Computed values

Fe6Ge5 (C2/m)
functional: r²SCAN
lattice vibrational free energy at 50 K: 33 meV/atom
lattice vibrational free energy at 100 K: 31 meV/atom
lattice vibrational free energy at 200 K: 14 meV/atom
lattice vibrational free energy at 298 K: -13 meV/atom
lattice vibrational free energy at 600 K: -140 meV/atom
lattice vibrational free energy at 1000 K: -366 meV/atom

RaPuBr$_{6}$ (R$\bar{3}$, #148)
functional: r2SCAN+rVV10
effective valence band density of states (300 K): 4e+20 cm^-3
E(VB) − E(VB−1) in the spin channel of the valence-band maximum: 0.08 eV
splitting between the highest spin-up and highest spin-down valence states: 0.29 eV

YFe$_{2}$Al$_{9}$ (I4$_{1}$/amd, #141)
functional: r²SCAN
net magnetization: 0.00 μB/atom

CsPt$_{2}$B$_{2}$ (C2/m, #12)
functional: r²SCAN
platinum 5d density of states at the Fermi energy per eV per platinum atom: 0.18
boron 2p density of states at the Fermi energy per eV per boron atom: 0.21

tetragonal Si$_{3}$Ge (112) [diamond structure (110)]/tetragonal CuAlSe$_{2}$ (110)
functional: r2SCAN+rVV10
ideal work of separation: 1.81 J/m^2
d$_{min}$ across the interface: 2.24 Å
interface dipole: 0.26 eV

ScSn (Cmcm, #63)
functional: r²SCAN
ΔH$_{f}$: -0.66 eV per atom

calcite-type gallium borate
functional: r2SCAN+rVV10
V/N: 8.5 Å3/atom
lab value: volume 8.53 Å³/atom (100 K, diffraction)

TlCoGaF$_{6}$ (C2, #5)
functional: r2SCAN+U
4s-projected electron count per Ga site in the occupied bands: 0.4
centre of gravity of the occupied Ga 4s states with respect to the top of the valence band: -6.97 eV
4p-projected electron count per Ga site in the occupied bands: 0.6
centre of gravity of the occupied Ga 4p states with respect to the top of the valence band: -5.04 eV
2p-projected electron count per F site in the occupied bands: 5.6
centre of gravity of the occupied F 2p states with respect to the top of the valence band: -3.84 eV

C$_{6}$H$_{3}$Cl$_{2}$NO$_{2}$ (P2$_{1}$/m, #11), at 2 GPa
functional: HSE06+D3(BJ)
V/N: 11.3 Å3/atom
lab value: C6H3Cl2NO2 (P21/m) at ambient pressure: volume 13.26 Å³/atom (293 K, diffraction)

C15H12Cl2N2 (P-1)
functional: r2SCAN+rVV10 shifted to the HSE06 gap
principal refractive index at 589 nm (44° from b): 1.78
refractive index at 589 nm at 4° to the c axis: 1.84
principal refractive index at 589 nm (39° from a): 1.90

ordered Cd$_{0.5}$Zn$_{0.5}$Te (Pmn2$_{1}$, #31)
functional: Stillinger-Weber (force field)
V/N: 31.0 Å3/atom

YMo$_{2}$Si$_{2}$C (P4/mmm, #123)
functional: rSCAN
ΔH$_{f}$: -0.51 eV per atom

ThCu$_{4}$Si$_{3}$ (P4/mmm, #123)
functional: r²SCAN
calculated energy gap: 0.00 eV

M'-type gadolinium tantalate, at 600 K
functional: r²SCAN
cubic force at classical thermal amplitudes (% of harmonic): 20
Γ$_{4ph}$ as a percentage of Γ$_{total}$ for heat-carrying phonons: 8
wave-like tunneling share of κ$_{L}$ in percent: 13

Zr$_{2}$N$_{2}$Te (P$\bar{3}$m1, #164)
functional: r²SCAN
calculated energy gap: 0.00 eV

BaSrH$_{3}$I (C2/m, #12)
functional: r²SCAN
V/N: 21.8 Å3/atom

KMnF4 (P21/c)
functional: r2SCAN+U
rms vibrational amplitude of F in the a direction at 298 K: 0.128 Å
u$_{rms}$(F) along b at 298 K: 0.138 Å
298 K rms displacement ⟨u_c²⟩^(1/2) of fluorine atoms: 0.134 Å

ordered YMg$_{0.8}$Zn$_{0.2}$ (P4/mmm, #123)
functional: r²SCAN
ΔH$_{f}$: -0.16 eV per atom

ZnIn$_{2}$Bi (P4/mmm, #123)
functional: r2SCAN+rVV10
3d-projected electron count per Zn site in the occupied bands: 10
normalized first moment of the occupied Zn 3d projected density of states about E$_{F}$: -7.59 eV
5s-projected electron count per In site in the occupied bands: 1.5
normalized first moment of the occupied In 5s projected density of states about E$_{F}$: -4.69 eV
5p-projected electron count per In site in the occupied bands: 2.0
normalized first moment of the occupied In 5p projected density of states about E$_{F}$: -3.82 eV

Na$_{5}$InCl$_{6}$ (C2/m, #12)
functional: r2SCAN+rVV10
EFG tensor eigenvalue V$_{zz}$ for In: 0.91 ×10²¹ V/m²
In quadrupolar asymmetry parameter η$_{Q}$: 0.44
unsigned quadrupole coupling constant (QCC) of In: 17.0 MHz
position of the highest-frequency peak in the indium NQR spectrum: 2.79 MHz

HfTiTe (P4/nmm)
functional: a learned potential, on a structure that the potential relaxed and DFT didn't
V$_{MLIP}$ (MLIP-relaxed geometry, not DFT-relaxed): 22.56 Å3/atom
ΔE$_{f}$ with both energy and relaxation from an ML potential instead of DFT: -0.568 eV per atom
ML-potential decomposition energy (negative if stable, structure relaxed by the potential and not by DFT): 33 meV/atom

Fm-3m CsH(100) on Fd-3m Ge(100)
functional: r2SCAN+rVV10 with HSE06 band edges
valence-band offset (CsH minus Ge): -0.79 eV
conduction-band offset (CsH minus Ge): 1.76 eV

NaBa$_{4}$Re$_{3}$O$_{12}$ (Im$\bar{3}$m, #229)
functional: r²SCAN
EFG tensor eigenvalue V$_{zz}$ for Na: 0.00 ×10²¹ V/m²
EFG tensor eigenvalue V$_{zz}$ for Ba: 1.67 ×10²¹ V/m²
Ba quadrupolar asymmetry parameter η$_{Q}$: 0.00
unsigned quadrupole coupling constant (QCC) of Ba: 9.53 MHz
position of the highest-frequency peak in the barium NQR spectrum: 4.77 MHz
EFG tensor eigenvalue V$_{zz}$ for Re: -28.4 ×10²¹ V/m²

orthorhombic Na$_{2}$S$_{5}$ (110)/cubic BaSnO$_{3}$ (110)
functional: r2SCAN+rVV10 with HSE06 band edges
valence-band offset (Na$_{2}$S$_{5}$ minus BaSnO$_{3}$): 1.79 eV
conduction-band offset (Na$_{2}$S$_{5}$ minus BaSnO$_{3}$): 1.99 eV